DFT results

1. monoclinic strontium peroxide (space group C2/c): r2SCAN+rVV10 V/N 14.6 Å³ per atom; vs experiment: SrO2 (I4/mmm): volume 13.76 Å³/atom (diffraction)
2. La8P3NS3 (space group R-3m), Se substituting for P, 1 in 6: r²SCAN a-axis lattice constant 8.381 Å, unit-cell parameter c 20.36 Å, mean dopant–neighbour distance over the 6 closest atoms 3.018 Å, ΔV_atom/V_atom 0.228 %
3. rhombohedral K3Na3MnCl8 (space group R-3m): r2SCAN+U+rVV10 Curie–Weiss temperature -1.4 K
4. monoclinic Rb2Pu3RuO12 (space group P2): r²SCAN electron effective mass at 2° from [10−1] 3.3 m_0, electron effective mass along b 10 m_0, electron effective mass at 20° from [101] 18 m_0
5. hexagonal perovskite Ba5Ta4O15: r2SCAN0 calculated minimum direct band gap 5.75 eV
6. monoclinic LaPt4CuGa2 (space group C2/m): r²SCAN average DOS within approximately ±0.4 eV of the Fermi level 0.398 states/eV per atom
7. cubic diamond (carbon), V(C) defect: DD-RSH-CAM zero-phonon transition energy for electron capture by the q = 0 defect 3.34 eV, average phonon energy ⟨ħω⟩ for electron trapping at a defect of charge 0 123 meV
8. tetragonal Si3Ge2Sn (space group I-4m2), uniaxially strained by +1.2% along [001]: r²SCAN a-axis lattice constant 4.006 Å, unit-cell parameter c 17.35 Å, density 4.153 g cm⁻³, mean nearest-neighbor separation 2.441 Å, shortest Sn nearest-neighbour distance 2.595 Å, maximum first-shell bond length around tin 2.595 Å
9. rhombohedral Nb2W3Mo2 (space group R-3m), (10-17) slab, Nb2W3Mo2-terminated, with Nb2W3Mo2 beneath: r²SCAN workfunction 4.59 eV
10. cubic PbHg3F8 (space group Pm-3m): r²SCAN number of 2p electrons per fluorine atom in filled states 5.7, fluorine 2p band centre (filled states only, valence band top at zero) -3.15 eV
11. rhombohedral AgInSn (space group R3m), (11-20) slab, 8.4 Å thick film: r²SCAN mean nearest-neighbor separation 2.828 Å, extent of the slab's atomic coordinates along the surface normal 7.316 Å, shortest interatomic distance 2.770 Å
12. CoCuPd8 (space group Cmmm), at 3 GPa: vdW-DF magnetic moment per atom 0.39 μB/atom
13. tetragonal Ba2LaO3F (space group P4/nmm): HSE06 softest optical mode frequency at q = 0 (negative if unstable) -101.8 cm-1
14. triclinic AgTiPS5 (space group P-1): r2SCAN+rVV10 shifted to the HSE06 gap index of refraction at 589 nm along a principal axis tilted 11° from b 2.88, refractive index n for 589 nm light polarised almost normal to the a–b plane 3.03, n(589 nm) at 4° from the a axis 3.63
15. trigonal NaPbNpBr6 (space group P-31c): r2SCAN+rVV10 calculated minimum direct band gap 1.85 eV, calculated E_gap with SO coupling 1.71 eV
16. orthorhombic ordered Hf0.5Zr0.5Ag2 (space group Immm), constrained to the HfZrZn4 lattice: r²SCAN average DOS within approximately ±0.2 eV of the Fermi level 0.598 states/eV per atom
17. CrNbSe4 (space group P2/m): r2SCAN+rVV10 stiffness coefficient c44 8.9 GPa, stiffness coefficient c55 5.7 GPa, stiffness coefficient c66 43.0 GPa, stiffness coefficient c15 0.6 GPa, stiffness coefficient c25 -0.4 GPa, stiffness coefficient c35 0.1 GPa
18. triclinic Rh(SO4)F (space group P-1), at 600 kelvin: r²SCAN median mean free path of heat-carrying phonons 22 nm, median group velocity vg of the heat carriers 3.3 km/s, median τph (heat carriers) 6.3 ps
19. Cd4TeSe3 (space group R3m), Se on Cd's site, site 3a at 0 0 0.49, in the growth that favours it most: r2SCAN+rVV10 with HSE06 band edges (remark: further charges may be stable) defect formation energy at the valence band maximum (q = +2) 2.91 eV, defect formation energy at the valence band maximum (q = +1) 2.44 eV, defect formation energy at the valence band maximum (q = 0) 2.27 eV, defect formation energy at the valence band maximum (q = -1) 3.23 eV, defect formation energy at the valence band maximum (q = -2) 4.20 eV
20. tetragonal Ga3As2Sb (space group P-4m2), V(Ga)^0 defect (site 2 of 3), periodic cell with 24 atoms: LDA calculated energy gap between occupied and unoccupied states 0.000 eV
21. CoSeO4·H2O (space group C2/c): r2SCAN+U stiffness coefficient c46 10.2 GPa
22. tetragonal pentamolybdenum trisilicide (space group I4/mcm): r2SCAN-L magnetic moment per atom 0.00 μB/atom
23. tetragonal FePt2Ni (space group P4/mmm), [110]–[001] shear strain: +4.5%: GGA-PBEsol calculated band gap 0.00 eV
24. Ta5Si3/Si(111) interface, with In segregation: r²SCAN interfacial energy per unit area (γ_int) 1.40 J/m2
25. tetragonal Zr10MoBi5 (space group I422): r²SCAN Re(ε) at 633 nm 2.3, absorptive part ε2 of the complex permittivity for 633 nm light 19
26. Y3Ir2AuZn3 (space group P-62m): r²SCAN wavelength of the reflectance dip 510 nm, dip reflectivity R_dip 49 %
27. monoclinic LiSn (space group P2/m): r²SCAN nearest-neighbour Sn–Sn distance 2.98 Å, shortest Li–Sn distance 2.99 Å
28. orthorhombic K2Ag2TiSe4 (space group C222), Ti(Ag)^0 defect (site 2 of 2), periodic cell with 36 atoms: SOGGA total spin magnetic moment of the cell 1 μ_B, maximum local spin moment 0.316 μ_B
29. tetragonal ScPd6Pb (space group P4/mmm): r²SCAN number of 6p electrons per lead atom in filled states 2.3, occupied Pb 6p band centre relative to EF -4.08 eV
30. triclinic C4H6FKN2O6S (space group P-1), n-type conduction: HSE06 with spin–orbit coupling (remark: The electrons are so heavy that they may hop rather than move in bands, which the calculation assumes) absolute Seebeck coefficient S(T = 600 K) at doping level N = 1e+18 cm⁻³ -762 μV K⁻¹, absolute Seebeck coefficient S(T = 600 K) at doping level N = 1e+19 cm⁻³ -563 μV K⁻¹, absolute Seebeck coefficient S(T = 600 K) at doping level N = 1e+20 cm⁻³ -364 μV K⁻¹, absolute Seebeck coefficient S(T = 600 K) at doping level N = 1e+21 cm⁻³ -159 μV K⁻¹
31. hexagonal Cu6WSiS8 (space group P6_3mc): r²SCAN distance to the convex hull 0.0 meV/atom, cohesive energy per atom 4.27 eV atom⁻¹, density 4.77 g cm⁻³, formation energy per atom including spin-orbit coupling -0.535 eV atom⁻¹, atomization energy per atom with SOC 4.23 eV atom⁻¹
32. goslarite (ZnSO4·7H2O): revPBE bulk modulus B 16 GPa